DFT results

[r²SCAN] Pb4SnSe3Te2 (I4mm): volume = 31.5 Å³/atom
[PBEsol] TaNb11 (Immm), -1% equibiaxial strain in (010): volume = 17.4 Å³/atom
[PBEsol] Mg2PdGa3 (Pmm2): volume = 17.2 Å³/atom
[vdW-DF-cx] A15 Nb3Pb (Pm-3n): volume = 18.8 Å³/atom; vs experiment: volume 18.30 Å³/atom (diffraction)
[LDA] Cu2PbSTeSe (P2_1): volume = 23.7 Å³/atom
[r²SCAN] Ti4Si2CN (P-3m1): volume = 12.6 Å³/atom
[LDA+U] Li2TeF6 (P-31m): volume = 11.0 Å³/atom
[r²SCAN+rVV10] Gd3NbO7 (Cmcm): volume = 13.5 Å³/atom